Calculated properties

Ti2VRu6SnGe2 (I4/mmm) (double counting: fixed, bands: r2scan, kelvin: 600) was studied in r²SCAN+DMFT at 600 K with a fixed double counting, paramagnetic, where its paramagnet's gap by DMFT equals 0.0 eV, its paramagnet's largest lasting local moment along one axis by DMFT equals 1.05 μB and its largest instantaneous local moment along one axis by DMFT equals 1.97 μB.
Within DFT (r2SCAN), Ag3SbO4 (P4122) is found to have a mean Bader charge (Ag) of 0.62 e, a mean Bader charge (Sb) of 2.98 e and a mean Bader charge (O) of -1.21 e.
Ca vacancy in CaZn2Sb2 (P-3m1) (in the growth that favours it most) was studied in r²SCAN+rVV10 with HSE06 band edges, where its formation energy with Fermi level at valence band top (charge 0) equals 0.43 eV, its formation energy with Fermi level at valence band top (charge -1) equals 0.44 eV and its formation energy with Fermi level at valence band top (charge -2) equals 0.48 eV.
La2Sc3 (R-3m) was studied in DFT (r2SCAN), where its plasma frequency equals 2.71 eV, its rms Fermi velocity equals 2.85 ×10⁵ m/s, its resistivity times mean free path equals 20.8 ×10⁻¹⁶ Ω m², its lowest plasma frequency equals 1.78 eV, its highest plasma frequency equals 3.07 eV and its resistivity times mean free path along best axis equals 16.8 ×10⁻¹⁶ Ω m².
Within DFT (r2SCAN), D03 FeCo3(111) is found to have a surface energy of 2.63 J/m².
rhombohedral Zn2LaBiO6 (zinc lanthanum bismuth oxide) (R-3, no. 148) (sheared by +5.4% between the [11-20] and [1-100] axes) was studied in PET-OMat-S (machine-learned potential), where its energy relative to the unstrained cell equals 6.318 meV/atom and its shear stress equals 2.684 GPa.
hexagonal BaCaGe (barium calcium germanide) (P6_3/mmc, no. 194) was studied in DFT (r2SCAN), where its density equals 4.13 g/cm³, its cohesive energy equals 3.27 eV/atom and its states at Fermi level equals 0.039 per eV per atom.
Within DFT (r2SCAN), NaAgF6 (R-3) is found to have a distance to the next valence band of 0.02 eV.
YNi (Pm-3m) (on the lattice of YPt) was studied in DFT (r2SCAN), where its magnetic moment equals 0.00 μB per atom.
Within r²SCAN with spin–orbit coupling, electrons as charge carriers in monoclinic HfZr2Pd4As4 (hafnium zirconium palladium arsenide) (Pm, no. 6) (remark: The undoped crystal's own electrons and holes change the coefficient by 10 μV/K or more up to 10²¹ per cm³ at 300 K, up to 10²¹ at 600 K and up to 10²¹ at 900 K, and the second set's often at heavier doping and lower temperature too. Those values, of which some even have their sign reversed, hang on the overlap, and on giving electrons and holes the same relaxation time. r2SCAN can close a real gap. HSE06 gives these bands no gap) is found to have a highest power factor over relaxation time (300 K) of 0.99 ×10¹⁰ W/(m K² s), a highest power factor over relaxation time (600 K) of 2.9 ×10¹⁰ W/(m K² s) and a highest power factor over relaxation time (900 K) of 3.0 ×10¹⁰ W/(m K² s).
Within r²SCAN+rVV10, tetragonal Fr4Ca3Cl10 (francium calcium chloride) (I4/mmm, no. 139) is found to have an electron effective mass of 0.51 electron masses.
tetragonal Ag2CuPS4 (I-4, no. 82) was studied in DFT (r2SCAN), where its largest Pockels coefficient equals 2.79 pm/V, its largest n3r equals 56.3 pm/V and its largest n3r over the permittivity along the field equals 6.15 pm/V.
a Cu(111)/NaF(110) stack was studied in r²SCAN+rVV10 (remark: this method failed a lab check: a work of adhesion's change between two substrates), where its work of separation equals 0.530 J/m², its work of adhesion (at most twice the metal's surface energy) equals 0.526 J/m² and its contact angle equals 136 degrees.
Within DFT (r2SCAN), tetragonal Y-Cu-Al compound Y4CuAl3 (P4/mmm, no. 123) is found to have a permittivity at 633 nm (ε1) of 2.5 and a permittivity at 633 nm (ε2) of 23.
Within r²SCAN+rVV10, GdTa6Cl18 (R-3) is found to have an electrons per atom (filled shells, Gd 5d) of 1.6, an electrons per atom (filled shells, Gd 4f) of 7.1, a band centre from the valence band top (filled shells, Gd 4f) of -5.78 eV, an electrons per atom (filled shells, Ta 5d) of 3.5, a band centre from the valence band top (filled shells, Ta 5d) of -3.42 eV and an electrons per atom (filled shells, Cl 3p) of 5.3.
Within DFT (r2SCAN), orthorhombic Ca2SnO4 (calcium tin oxide) (Pccn, no. 56) is found to have a mean Bader basin volume (Ca) of 12.4 Å³, a mean Bader basin volume (Sn) of 9.5 Å³ and a mean Bader basin volume (O) of 15.2 Å³.
Within MS2, AlB2-type TaB2 (P6/mmm, no. 191) is found to have a formation energy of -0.61 eV per atom. In experiments on it, the formation enthalpy is -51.7 kcal/mol (298 K).
Within DFT (r2SCAN), the 99Ru nuclear gamma resonance (NGR) spectrum of rhombohedral CrRuF6 (chromium ruthenium fluoride) (R-3, no. 148) is found to have an isomer shift against Ru metal (Ru) of -0.78 mm/s, a quadrupole coupling (Ru) of 1.51 mm/s, a field gradient Vzz (Ru) of 19.5 ×10²¹ V/m² and a field gradient's asymmetry (Ru) of 0.00.
tetragonal Mg-Zn compound Mg2Zn (I4/mcm, no. 140) was studied in DFT (r2SCAN), where its resistivity times mean free path along worst axis equals 10.9 ×10⁻¹⁶ Ω m².
orthorhombic Tb-Co-Ga compound TbCoGa (Pnma, no. 62) was studied in DFT (r2SCAN) (remark: metallic, and in good metals electrons carry most of the heat), where its bulk over shear modulus equals 2.29, its longitudinal sound speed equals 3.79 km/s, its transverse sound speed equals 1.99 km/s, its mean sound speed equals 2.23 km/s, its Debye temperature equals 255 K and its minimum lattice thermal conductivity equals 0.64 W/(m K).
orthorhombic Ca-Sc-Ag compound Ca5ScAg6 (Cmmm, no. 65) was studied in DFT (r2SCAN), where its interband ε2 (0.5 eV) equals 70, its interband ε2 (0.75 eV) equals 22, its interband ε2 (1 eV) equals 8.7, its interband ε2 (1.25 eV) equals 6.0, its interband ε2 (1.5 eV) equals 6.5 and its interband ε2 (2 eV) equals 8.6.
orthorhombic Rb2SnO2S (Cmcm, no. 63) was studied in DFT (r2SCAN), where its quadrupole coupling size (S) equals 20.0 MHz and its highest NQR line (S) equals 10.0 MHz.
Within DFT (r2SCAN), orthorhombic BaN2F (Pmmn, no. 59) is found to have a sunlight absorbed by an opaque piece of 70 %, a daylight through a 10 nm film of 100 %, a width of hyperbolic range of 0.12 eV and a mean interband ε2 from 800 to 2500 nm of 7.9.
tetragonal Ag-Au compound Ag4Au5 (I4/mmm, no. 139) was studied in DFT (r2SCAN), where its computed band gap with spin-orbit coupling equals 0.00 eV.
monoclinic C15H20BrNO3 (P2_1, no. 4) was studied in r²SCAN+rVV10, where its nearest neighbours (H–O) equals 0.98 Å, its nearest neighbours (H–N) equals 1.04 Å, its nearest neighbours (C–H) equals 1.08 Å, its nearest neighbours (C–O) equals 1.24 Å, its nearest neighbours (C–C) equals 1.34 Å and its nearest neighbours (O–N) equals 1.39 Å.
Within r²SCAN with HSE06 band edges, Mg vacancy in Mg3Al2Si3O12 (Ia-3d) (remark: further charges may be stable) is found to have an emission width at 300 K (electron capture at charge -1) of 0.85 eV.
monoclinic W6PCl17 (C2, no. 5) was studied in r²SCAN+U+rVV10 and PBEsol+U, where its highest polar longitudinal frequency equals 401 cm-1.
Within DFT (r2SCAN), tetragonal SrB2C2 (P4/mbm, no. 127) is found to have a formation energy of -0.41 eV per atom.
A substitutionally disordered alloy of Cr0.75Zr0.25B2 (P6/mmm, no. 191) was studied in DFT (r2SCAN), where its formation energy equals -0.45 eV per atom.
rhombohedral Rb3Pa3TiS8 (rubidium protactinium titanium sulfide) (R-3m, no. 166) was studied in hybrid DFT (HSE06), where its computed band gap equals 0.00 eV.
Within DFT (r2SCAN), monoclinic CaAg2MgF6 (calcium silver magnesium fluoride) (P2_1/c, no. 14) is found to have a rms displacement at 298 K (Mg, a) of 0.090 Å, a rms displacement at 298 K (Mg, b) of 0.089 Å, a rms displacement at 298 K (Mg, c) of 0.090 Å, a rms displacement at 298 K (F, a) of 0.133 Å, a rms displacement at 298 K (F, b) of 0.141 Å and a rms displacement at 298 K (F, c) of 0.137 Å.
orthorhombic MnB4 (manganese boride) (Immm, no. 71) was studied in DFT (PBEsol), where its volume equals 7.2 Å³ per atom. When MnB4 (C2/m) is measured, the volume is 7.33 Å³/atom (diffraction).